{"compound": "As₂Ga₅P₂Sb", "space_group": "I4̄m2, tetragonal", "method": "PBEsol", "lowest Γ-point phonon frequency excluding acoustic modes (imaginary reported as negative) [cm-1]": 47.17, "orientation-averaged linear thermal expansion coefficient αL(300 K) [×10⁻⁶ K⁻¹]": 4.972, "Grüneisen constant γ at 300 K": 0.627, "Cp (300 K) [J/(mol K)]": 229.4, "entropy at 298.15 K [J/(mol K)]": 324.0}
{"compound": "As₂Ga₂InSb", "space_group": "Cm, monoclinic", "method": "PBEsol", "lowest Γ-point phonon frequency excluding acoustic modes (imaginary reported as negative) [cm-1]": 53.26, "orientation-averaged linear thermal expansion coefficient αL(300 K) [×10⁻⁶ K⁻¹]": 5.630, "Grüneisen constant γ at 300 K": 0.656, "Cp (300 K) [J/(mol K)]": 142.26, "entropy at 298.15 K [J/(mol K)]": 224.88}
{"compound": "Ir2Si", "space_group": "Fm-3m", "experiment": "Ir2Si (Pnma): linear thermal expansion coefficient 9.37 10⁻⁶/K (powder, 298 to 1373 K, high-temperature X-ray diffraction)", "method": "PBEsol", "lowest Γ-point phonon frequency excluding acoustic modes (imaginary reported as negative) [cm-1]": 160.6, "orientation-averaged linear thermal expansion coefficient αL(300 K) [×10⁻⁶ K⁻¹]": 6.167, "Grüneisen constant γ at 300 K": 1.976, "Cp (300 K) [J/(mol K)]": 69.57, "entropy at 298.15 K [J/(mol K)]": 92.49}
{"compound": "AlCdSbSe", "space_group": "R3m, rhombohedral", "method": "PET-OMAD-S (machine-learned potential)", "lowest Γ-point phonon frequency excluding acoustic modes (imaginary reported as negative) [cm-1]": 40.67, "orientation-averaged linear thermal expansion coefficient αL(300 K) [×10⁻⁶ K⁻¹]": 5.144, "CTE perpendicular to c at 300 K [×10⁻⁶ K⁻¹]": 7.426, "c-axis coefficient of thermal expansion (CTE) at 300 K [×10⁻⁶ K⁻¹]": 0.579, "Grüneisen constant γ at 300 K": 0.564, "Cp (300 K) [J/(mol K)]": 93.80}
{"compound": "HfK₂NbO₆", "space_group": "Fm3̄m, cubic", "method": "r²SCAN", "lowest Γ-point phonon frequency excluding acoustic modes (imaginary reported as negative) [cm-1]": 157.5, "orientation-averaged linear thermal expansion coefficient αL(300 K) [×10⁻⁶ K⁻¹]": 5.317, "Grüneisen constant γ at 300 K": 1.066, "Cp (300 K) [J/(mol K)]": 212.0, "entropy at 298.15 K [J/(mol K)]": 231.5}
{"compound": "4H-CSi", "experiment": "linear thermal expansion coefficient 4.67 10⁻⁶/K (4H, n-type), linear thermal expansion coefficient 4.2 10⁻⁶/K (4H, in the basal plane), linear thermal expansion coefficient 4.13 10⁻⁶/K (4H, along c), heat capacity 28 J/(mol K) (4H); CSi (phase not stated): Grüneisen parameter 0.76 (high-temperature value, thermal expansion)", "method": "PBEsol", "lowest Γ-point phonon frequency excluding acoustic modes (imaginary reported as negative) [cm-1]": 188.6, "orientation-averaged linear thermal expansion coefficient αL(300 K) [×10⁻⁶ K⁻¹]": 2.270, "CTE perpendicular to c at 300 K [×10⁻⁶ K⁻¹]": 2.226, "c-axis coefficient of thermal expansion (CTE) at 300 K [×10⁻⁶ K⁻¹]": 2.358, "Grüneisen constant γ at 300 K": 0.693, "Cp (300 K) [J/(mol K)]": 27.24}
{"compound": "N₃Sc₂Y", "space_group": "P3̄m1, trigonal", "method": "r²SCAN", "lowest Γ-point phonon frequency excluding acoustic modes (imaginary reported as negative) [cm-1]": 149.2, "orientation-averaged linear thermal expansion coefficient αL(300 K) [×10⁻⁶ K⁻¹]": 8.078, "CTE perpendicular to c at 300 K [×10⁻⁶ K⁻¹]": 8.297, "c-axis coefficient of thermal expansion (CTE) at 300 K [×10⁻⁶ K⁻¹]": 7.638, "Grüneisen constant γ at 300 K": 1.816, "Cp (300 K) [J/(mol K)]": 118.86}
{"compound": "BaTe", "space_group": "P6₃/mmc, hexagonal", "method": "PET-OMAD-S (machine-learned potential)", "lowest Γ-point phonon frequency excluding acoustic modes (imaginary reported as negative) [cm-1]": 64.79, "orientation-averaged linear thermal expansion coefficient αL(300 K) [×10⁻⁶ K⁻¹]": 19.04, "CTE perpendicular to c at 300 K [×10⁻⁶ K⁻¹]": 21.17, "c-axis coefficient of thermal expansion (CTE) at 300 K [×10⁻⁶ K⁻¹]": 14.78, "Grüneisen constant γ at 300 K": 1.630, "Cp (300 K) [J/(mol K)]": 50.62}
{"compound": "AlTi₃", "space_group": "I4/mmm, tetragonal", "experiment": "AlTi3 (D0_19, P63/mmc): linear thermal expansion coefficient 12 10⁻⁶/K", "method": "PBEsol", "lowest Γ-point phonon frequency excluding acoustic modes (imaginary reported as negative) [cm-1]": 189.6, "orientation-averaged linear thermal expansion coefficient αL(300 K) [×10⁻⁶ K⁻¹]": 8.411, "Grüneisen constant γ at 300 K": 1.250, "Cp (300 K) [J/(mol K)]": 94.44, "entropy at 298.15 K [J/(mol K)]": 107.20}
{"compound": "Y2PtAu", "space_group": "Fm-3m", "method": "r²SCAN", "lowest Γ-point phonon frequency excluding acoustic modes (imaginary reported as negative) [cm-1]": 41.83, "orientation-averaged linear thermal expansion coefficient αL(300 K) [×10⁻⁶ K⁻¹]": 13.87, "Grüneisen constant γ at 300 K": 2.395, "Cp (300 K) [J/(mol K)]": 102.36, "entropy at 298.15 K [J/(mol K)]": 200.20}
{"compound": "Sc2SbTe", "space_group": "P4/mmm", "method": "PET-OMAD-S (machine-learned potential)", "lowest Γ-point phonon frequency excluding acoustic modes (imaginary reported as negative) [cm-1]": 41.51, "orientation-averaged linear thermal expansion coefficient αL(300 K) [×10⁻⁶ K⁻¹]": 9.060, "CTE perpendicular to c at 300 K [×10⁻⁶ K⁻¹]": 9.220, "c-axis coefficient of thermal expansion (CTE) at 300 K [×10⁻⁶ K⁻¹]": 8.738, "Grüneisen constant γ at 300 K": 1.180, "Cp (300 K) [J/(mol K)]": 96.00}
{"compound": "O₈PbSi₃", "space_group": "P2/m, monoclinic", "method": "PBEsol", "lowest Γ-point phonon frequency excluding acoustic modes (imaginary reported as negative) [cm-1]": 130.9, "orientation-averaged linear thermal expansion coefficient αL(300 K) [×10⁻⁶ K⁻¹]": 4.906, "Grüneisen constant γ at 300 K": 1.144, "Cp (300 K) [J/(mol K)]": 196.8, "entropy at 298.15 K [J/(mol K)]": 161.9}
{"compound": "otavite (CdCO3)", "space_group": "R-3c", "system": "at 3 GPa", "experiment": "CdCO3 (R-3c) at ambient pressure: heat capacity 82 J/(mol K) (298 K); CdCO3 (otavite, R-3c) at ambient pressure: linear thermal expansion coefficient -5.6 10⁻⁶/K (along a, 293 to 593 K), standard entropy 103.9 J/(mol K) (298.15 K, low-temperature heat capacity)", "method": "PBEsol", "lowest Γ-point phonon frequency excluding acoustic modes (imaginary reported as negative) [cm-1]": 76.20, "orientation-averaged linear thermal expansion coefficient αL(300 K) [×10⁻⁶ K⁻¹]": 6.528, "Grüneisen constant γ at 300 K": 0.883, "Cp (300 K) [J/(mol K)]": 80.90, "entropy at 298.15 K [J/(mol K)]": 95.90}
{"compound": "Ga4N3P", "space_group": "Cm", "method": "PET-OMAD-S (machine-learned potential)", "lowest Γ-point phonon frequency excluding acoustic modes (imaginary reported as negative) [cm-1]": 95.71, "orientation-averaged linear thermal expansion coefficient αL(300 K) [×10⁻⁶ K⁻¹]": 4.538, "Grüneisen constant γ at 300 K": 0.773, "Cp (300 K) [J/(mol K)]": 156.56, "entropy at 298.15 K [J/(mol K)]": 162.16}
{"compound": "GeNi", "space_group": "P2₁3, cubic", "method": "r²SCAN", "lowest Γ-point phonon frequency excluding acoustic modes (imaginary reported as negative) [cm-1]": 84.77, "orientation-averaged linear thermal expansion coefficient αL(300 K) [×10⁻⁶ K⁻¹]": 18.07, "Grüneisen constant γ at 300 K": 2.599, "Cp (300 K) [J/(mol K)]": 50.18, "entropy at 298.15 K [J/(mol K)]": 71.48}
{"compound": "Mo₂NiRu", "space_group": "P4/mmm, tetragonal", "method": "r²SCAN", "lowest Γ-point phonon frequency excluding acoustic modes (imaginary reported as negative) [cm-1]": 139.8, "orientation-averaged linear thermal expansion coefficient αL(300 K) [×10⁻⁶ K⁻¹]": 7.180, "Grüneisen constant γ at 300 K": 2.096, "Cp (300 K) [J/(mol K)]": 96.48, "entropy at 298.15 K [J/(mol K)]": 121.08}
{"compound": "NbW3", "space_group": "Fm-3m", "method": "PET-OMAD-S (machine-learned potential)", "lowest Γ-point phonon frequency excluding acoustic modes (imaginary reported as negative) [cm-1]": 161.5, "orientation-averaged linear thermal expansion coefficient αL(300 K) [×10⁻⁶ K⁻¹]": 5.072, "Grüneisen constant γ at 300 K": 1.609, "Cp (300 K) [J/(mol K)]": 95.16, "entropy at 298.15 K [J/(mol K)]": 130.80}
{"compound": "half-Heusler BiHfRh", "method": "PET-OMAD-S (machine-learned potential)", "lowest Γ-point phonon frequency excluding acoustic modes (imaginary reported as negative) [cm-1]": 135.6, "orientation-averaged linear thermal expansion coefficient αL(300 K) [×10⁻⁶ K⁻¹]": 9.535, "Grüneisen constant γ at 300 K": 2.017, "Cp (300 K) [J/(mol K)]": 73.41, "entropy at 298.15 K [J/(mol K)]": 116.13}
{"compound": "NiCu3", "space_group": "Pmmm", "method": "PET-OMAD-S (machine-learned potential)", "lowest Γ-point phonon frequency excluding acoustic modes (imaginary reported as negative) [cm-1]": 123.7, "orientation-averaged linear thermal expansion coefficient αL(300 K) [×10⁻⁶ K⁻¹]": 13.96, "Grüneisen constant γ at 300 K": 1.977, "Cp (300 K) [J/(mol K)]": 95.52, "entropy at 298.15 K [J/(mol K)]": 121.04}
{"compound": "Ti2Rh", "space_group": "I4/mmm", "method": "PET-OMAD-S (machine-learned potential)", "lowest Γ-point phonon frequency excluding acoustic modes (imaginary reported as negative) [cm-1]": 179.9, "orientation-averaged linear thermal expansion coefficient αL(300 K) [×10⁻⁶ K⁻¹]": 10.07, "Grüneisen constant γ at 300 K": 1.833, "Cp (300 K) [J/(mol K)]": 69.90, "entropy at 298.15 K [J/(mol K)]": 84.57}
{"compound": "Cl₃PSr₃", "space_group": "Pm3̄m, cubic", "method": "r²SCAN", "lowest Γ-point phonon frequency excluding acoustic modes (imaginary reported as negative) [cm-1]": 67.23, "orientation-averaged linear thermal expansion coefficient αL(300 K) [×10⁻⁶ K⁻¹]": 12.44, "Grüneisen constant γ at 300 K": 1.089, "Cp (300 K) [J/(mol K)]": 169.40, "entropy at 298.15 K [J/(mol K)]": 273.28}
{"compound": "C₂Ga₄SSe", "space_group": "I4̄, tetragonal", "method": "PET-OMAD-S (machine-learned potential)", "lowest Γ-point phonon frequency excluding acoustic modes (imaginary reported as negative) [cm-1]": 104.1, "orientation-averaged linear thermal expansion coefficient αL(300 K) [×10⁻⁶ K⁻¹]": 6.851, "Grüneisen constant γ at 300 K": 0.999, "Cp (300 K) [J/(mol K)]": 163.92, "entropy at 298.15 K [J/(mol K)]": 192.40}
{"compound": "CuPdTi₆", "space_group": "Pm3̄, cubic", "method": "PET-OMAD-S (machine-learned potential)", "lowest Γ-point phonon frequency excluding acoustic modes (imaginary reported as negative) [cm-1]": 139.1, "orientation-averaged linear thermal expansion coefficient αL(300 K) [×10⁻⁶ K⁻¹]": 11.31, "Grüneisen constant γ at 300 K": 1.624, "Cp (300 K) [J/(mol K)]": 191.28, "entropy at 298.15 K [J/(mol K)]": 255.20}
{"compound": "AlMo₂W", "space_group": "P4/mmm, tetragonal", "method": "PBEsol", "lowest Γ-point phonon frequency excluding acoustic modes (imaginary reported as negative) [cm-1]": 138.9, "orientation-averaged linear thermal expansion coefficient αL(300 K) [×10⁻⁶ K⁻¹]": 6.496, "Grüneisen constant γ at 300 K": 1.774, "Cp (300 K) [J/(mol K)]": 95.76, "entropy at 298.15 K [J/(mol K)]": 125.80}